First-principles data

NaGe (sodium germanide) [C2/c, No. 15]
functional: r2SCAN + spin-orbit coupling
magnitude of the valence-band spin splitting: 0.00 meV
VB spin-splitting coefficient α: 0.00 eV Å
spin splitting ΔCB: 0.00 meV
spin-splitting parameter α of the conduction band: 0.00 eV Å

Ta3W3Li4 [Amm2, No. 38]
functional: BEEF-vdW
average volume per atom: 17 Å³ per atom

Rb8AuI4Cl3 [R-3m, No. 166]
functional: r2SCAN+rVV10
ΔE_hull: 30 meV atom⁻¹
E_coh per atom: 2.98 eV per atom
density: 3.69 g cm⁻³
DFT+SOC formation energy: -1.698 eV per atom

Mg3Ga8 [C2/m, No. 12]
functional: r²SCAN
optical absorption per unit volume of a small spherical particle in water between 400 and 700 nm: 5.3 μm²/μm³
optical absorption per unit volume of a small spherical particle in water between 700 and 1350 nm: 1.7 μm²/μm³

CuAu5 [Amm2]
functional: r²SCAN
ε″ (interband, 3 eV): 7.3
ε″ (interband, 5 eV): 4.6

BiRhI6 [C2]
functional: SevenNet-l3i5+D3(BJ) (machine-learned potential)
lowest Γ-point phonon frequency excluding acoustic modes (imaginary reported as negative): 29.80 cm-1

Pt9GaAl2 [P4/mmm, No. 123]
functional: r²SCAN
EFG Vzz (Ga): 0.65 ×10²¹ V/m²
(Vxx − Vyy)/Vzz at the Ga site: 0.00
abs(CQ) for Ga: 2.68 MHz
maximum gallium nuclear quadrupole resonance (NQR) frequency: 1.34 MHz
EFG Vzz (Al): -0.10 ×10²¹ V/m²
(Vxx − Vyy)/Vzz at the Al site: 0.00

α-cristobalite germanium dioxide [P41212, No. 92]
functional: r²SCAN
pressure coefficient of the band gap dE_g/dP: 5.4 meV/GPa
calculated band-gap deformation potential dE_g/d ln V: -0.11 eV
calculated hydrostatic deformation potential of the lowest direct gap (dE/d ln V): -0.11 eV
bulk modulus: 20.4 GPa
experimental value: GeO2 (rutile, P42/mnm): bulk modulus = 265 GPa (single crystal, isothermal, K' assumed 4, diamond anvil cell XRD)

Zr4PdSi [P4/mcc, No. 124]
functional: r²SCAN
average net Bader charge per Zr atom: 0.82 e
average net Bader charge per Pd atom: -1.56 e
average net Bader charge per Si atom: -1.73 e

C13H12Cl2O5 [P21, No. 4]
functional: r2SCAN+rVV10
electron density-of-states effective mass: 4.2 mₑ
conduction band effective density of states Nc at 300 K: 2.1e+20 cm^-3
energy separation to the next conduction band: 0.26 eV
mh: 18 mₑ
valence band DOS mass: 11 mₑ
effective density of states in the valence band at 300 K: 9.7e+20 cm^-3

Ba2Ru2Ga5 [P4/mmm]
functional: r²SCAN
worst-axis resistivity scaling figure of merit ρ0 × λ: 78.6 ×10⁻¹⁶ Ω m²

Hf2Ni9Al [P4/mmm, No. 123]
functional: r²SCAN
calculated band gap including spin-orbit coupling: 0.00 eV

YbHg(110) [Pm-3m]/TiRe(110) [Pm-3m]
functional: r2SCAN+rVV10
separation work: 2.75 J/m²
smallest cross-interface atomic separation: 2.81 Å
contact potential difference V_CPD: -1.54 eV

A15 Ta3Sn
functional: r²SCAN
elastic constant C11: 301 GPa
elastic constant C12: 136 GPa
elastic constant C44: 20.7 GPa

CaMg4Ga2 [P42/mnm]
functional: r²SCAN
ε″ (interband, 0.5 eV): 91
ε″ (interband, 0.75 eV): 70
ε″ (interband, 1 eV): 37
ε″ (interband, 1.25 eV): 41
ε″ (interband, 1.5 eV): 41
ε″ (interband, 2 eV): 24

MgFeRh2 [Fm-3m, No. 225]
functional: r²SCAN
bulk modulus: 172 GPa

TiSnSe4 [C2/m, No. 12]
functional: r2SCAN+rVV10
ε″ (interband, 3 eV): 7.4
ε″ (interband, 5 eV): 9.2

K2ScV3F12 [R-3m, No. 166]
functional: r2SCAN+U
magnetic moment per atom: 0.4 Bohr magnetons per atom

ReP3 [Pnma]
functional: r²SCAN
ΔE_hull: 13 meV atom⁻¹
E_coh per atom: 4.84 eV per atom
density: 7.47 g cm⁻³
DFT+SOC formation energy: -0.389 eV per atom
experimental value: ReP3 (phase not stated): density = 7.3 g/cm³ (pycnometer)

carbon replacing germanium at the interface between TiGe2(010) and Ge(001), 1.24×10¹⁴ atoms/cm²
functional: r²SCAN
remark: another sort of site lies lower; the Fermi level reaches a band edge; an idealized interface; this method failed its lab check
n-type Schottky barrier height: 0.29 eV
Schottky barrier height to p-type material, φBp: 0.06 eV

O-Al-Hf glass (25 at.% Al and 12.5 at.% Hf, balance O), vacancy on the oxygen site (V_{O}), mean across sites
functional: HSE
remark: this method missed its lab check; a learned potential made the glass
Et − EV, vertical transition 0 → +1: 2.44 eV
vertical trap depth below the conduction band edge for q = 0 → +1: 3.29 eV
Et − EV, vertical transition -1 → 0: 4.09 eV
vertical trap depth below the conduction band edge for q = -1 → 0: 1.69 eV
Et − EV, vertical transition -2 → -1: 4.15 eV
vertical trap depth below the conduction band edge for q = -2 → -1: 1.63 eV

2H-barium cobaltite
functional: r2SCAN+U
EFG Vzz (Ba): 11.7 ×10²¹ V/m²
(Vxx − Vyy)/Vzz at the Ba site: 0.21
abs(CQ) for Ba: 67.0 MHz
maximum barium nuclear quadrupole resonance (NQR) frequency: 33.7 MHz
EFG Vzz (Co): -12.7 ×10²¹ V/m²
(Vxx − Vyy)/Vzz at the Co site: 0.94

Mg2PdAg [P4/mmm, No. 123]
functional: r²SCAN
occupation n_4d per Pd atom: 9.7
mean energy of the filled palladium 4d states measured from the Fermi level: -3.16 eV
occupation n_4d per Ag atom: 9.9
mean energy of the filled silver 4d states measured from the Fermi level: -5.38 eV

VMnIrNi [Pmmm, No. 47]
functional: PET-OMat-S (machine-learned potential)
Hill-averaged shear modulus GH: 115.5 GPa
Hill-averaged Young's modulus: 276.1 GPa
Poisson's ratio (Hill): 0.195
polycrystalline longitudinal elastic wave velocity vl: 5.074 km s⁻¹
polycrystalline shear wave velocity: 3.124 km s⁻¹
Debye temperature from elastic constants: 442.1 K

zinc-blende GaSb [F-43m], -1.6% biaxial strain in the (001) plane
functional: LDA
remark: without LO-TO splitting
ω_max(Γ): 238 cm-1
experimental value: unstrained GaSb (zinc blende, F-43m): highest zone-centre phonon = 225.6 cm⁻¹ (Raman scattering)

amorphous Si68K26Mg6 oxide
functional: r2SCAN with HSE06's shift
remark: a learned potential made the glass
calculated Tauc bandgap Eg: 6.12 eV
index of refraction at 633 nm: 1.488

HfZr2Ni3PdAs4 [Pm, No. 6]
functional: r2SCAN + spin-orbit coupling
remark: The undoped crystal's own electrons and holes change the coefficient by 10 μV/K or more up to 10²¹ per cm³ at 300 K, up to 10²¹ at 600 K and up to 10²¹ at 900 K, and the second set's often at heavier doping and lower temperature too. Those values, of which some even have their sign reversed, hang on the overlap, and on giving electrons and holes the same relaxation time. r2SCAN can close a real gap. HSE06 gives these bands no gap
undoped Seebeck coefficient along the third-best conducting direction at 300 K: -9 μV/K
undoped Seebeck coefficient along the third-best conducting direction at 600 K: -34 μV/K
undoped Seebeck coefficient along the third-best conducting direction at 900 K: -50 μV/K

Sr2Ga2S5 [Pbca, No. 61]
functional: r²SCAN
bulk modulus: 44 GPa

Te2SeSO8 [Cm, No. 8], +0.5% uniaxial strain parallel to [010]
functional: GGA-PBEsol
effective mass of electrons: 0.49 mₑ

ordered In0.75Ga0.25Sn [Cmmm, No. 65]
functional: r²SCAN
remark: doubtful: the k-mesh, or the interpolation on it, may be too coarse
near-Fermi-level density of states (DOS, window half-width ≈ 0.2 eV): 0.473 states/eV per atom

Mg3WN4 [Pmn21], W on N's site, site 2a at 0 0.83 0.14, in the growth that favours it most
functional: r2SCAN with HSE06 band edges
remark: further charges may be stable
formation energy at the VBM for charge state +1: 4.84 eV
formation energy at the VBM for charge state 0: 8.49 eV
formation energy at the VBM for charge state -1: 11.73 eV
formation energy at the VBM for charge state -2: 15.76 eV
formation energy at the VBM for charge state -3: 20.42 eV

BaAgSF [P4/nmm], N on S's site, in the growth that favours it most
functional: r2SCAN with HSE06 band edges
formation energy ΔEf with the Fermi level at the center of the bandgap: 4.70 eV